DFT results

ordered W0.5Mo0.5S2 (P-3m1) was studied in r²SCAN+rVV10, where its mean atomic volume equals 18 Å³/atom. LaCrAsO (P4/nmm) was studied in r2SCAN, where its mean atomic volume equals 19 Å³/atom. When it is measured, the volume is 18.34 Å³/atom (300 K, diffraction). Within r²SCAN+rVV10, PtNiS4 (C2/m) is found to have a mean atomic volume of 17 Å³/atom. IrNa2K2O4 (P2_1/c) was studied in r2SCAN, where its mean atomic volume equals 16 Å³/atom.